Simulation summary

Compound	Symmetry	System	lab value	Theory	Remark	Result
monoclinic Sr₄Cu₂O₇	P2₁/c	-	-	GW (G0W0 from r²SCAN)	-	calculated bandgap energy 2.0 eV
monoclinic LiCaBr₃	P2₁/m	-	-	r²SCAN+rVV10	-	ΔEf -2.1 eV/atom
CaBi2	Cmcm	-	a = 4.721, c = 4.619 Å (ZrSi2-type orthorhombic, 273 K, Cmcm setting, powder X-ray diffraction, on the paper's own axes)	RPBE	-	a 4.854 Å; unit cell dimension b 17.434 Å; c-axis lattice parameter 4.640 Å
4H-SiC	-	fluorine dopant on a carbon site paired with a silicon vacancy defect (F_C–Vac_Si)	-	HSE06	v_Si can rearrange into a lower defect	binding energy Eb for Fermi level at the valence band maximum (positive means attraction) 2.92 eV; binding energy Eb for Fermi level in the middle of the gap (positive means attraction) 4.13 eV; binding energy Eb for neutral defects (positive means attraction) 5.55 eV
CaNiPd2Ga4	R-3m	-	-	r²SCAN	-	average Bader volume of Ca 14.9 Å^3; average Bader volume of Ni 12.6 Å^3; average Bader volume of Pd 20.8 Å^3; average Bader volume of Ga 16.7 Å^3
WO3	Iba2	-	WO3 (phase not stated): band gap 2.7 eV (indirect, approximate)	HSE06	-	calculated bandgap energy 3.3 eV
orthorhombic NaLuBeSe₃	Cmcm	-	-	HSE06	-	calculated bandgap energy 3.0 eV
I-42m Cu2WS4(001) on Fd-3m Ge(100)	-	-	-	r²SCAN+rVV10 with HSE06 band edges	-	VBM of the film relative to the substrate -1.23 eV; CBM of the film relative to the substrate 0.40 eV
tetragonal HfSiAs	P4/nmm	-	-	Eliashberg theory (on r²SCAN's linear response, with PBEsol's spin-orbit correction)	-	Sommerfeld constant from r2SCAN with any spin-orbit coupling correction included 3.05 mJ/(mol K²); anisotropic Eliashberg Tc with the r2SCAN functional (incl. SOC correction, if any) 1.0 K; electron-phonon coupling parameter λel-ph 0.46; Tc (isotropic Migdal–Eliashberg) 0.8 K; London magnetic penetration depth of the defect-free crystal (r2SCAN plus any SOC correction) 47 nm; clean-limit coherence length (r2SCAN, with any SOC correction) 867 nm
triclinic Cs₃SnPSe₇	P1̄	-	-	r²SCAN+rVV10	-	stiffness matrix element C44 12.2 GPa; stiffness matrix element C55 6.7 GPa; stiffness matrix element C66 5.4 GPa; stiffness matrix element C14 -0.8 GPa; stiffness matrix element C15 -0.4 GPa; stiffness matrix element C16 0.9 GPa
YFe11Ge	P4/nmm	-	-	r²SCAN	-	calculated density 7.33 g cm⁻³; energy relative to the most stable decomposition products 41 meV/atom; cohesion energy 4.67 eV/atom; density of states at the Fermi level 0.78 per eV per atom
hexagonal Pb₅(PO₄)₃I	P6₃/m	-	-	r²SCAN	-	density-of-states mass of conduction electrons 0.88 m₀; 300 K effective density of conduction-band states NC 2.1e+19 cm⁻³; energy separation between the two lowest conduction bands 0.00 eV; effective hole mass 0.68 m₀; hole DOS mass mdh 4.0 m₀; effective valence band density of states (300 K) 2e+20 cm⁻³
NaCl-type LiH(100) covered by cubic ZnGa₂O₄(110)	-	-	-	r²SCAN+rVV10	-	work of interfacial separation 1.29 J/m^2; minimum interfacial distance 1.63 Å; interface dipole potential step ΔV 1.79 eV
rhombohedral LiMg₁₀O₉(OH)F₂	R3̄m	-	-	r²SCAN+rVV10	-	calculated density 3.37 g cm⁻³; energy relative to the most stable decomposition products 33 meV/atom; cohesion energy 5.14 eV/atom
orthorhombic Bi₂Al₄O₉	Pbam	negative charge carriers (e⁻)	-	HSE06 + spin-orbit coupling	-	Seebeck coefficient (1e+18 cm⁻³ doping, 600 K) -538 uV/K; Seebeck coefficient (1e+19 cm⁻³ doping, 600 K) -342 uV/K; Seebeck coefficient (1e+20 cm⁻³ doping, 600 K) -162 uV/K; Seebeck coefficient (1e+21 cm⁻³ doping, 600 K) -56 uV/K
rhombohedral Na₄Mn₃TaS₈	R3̄m	-	-	r²SCAN	-	Mn 3d orbital occupancy per atom 5.2; occupied Mn 3d band centre relative to EF -3.08 eV; Ta 5d orbital occupancy per atom 3.4; S 3p orbital occupancy per atom 5.0; occupied S 3p band centre relative to EF -3.14 eV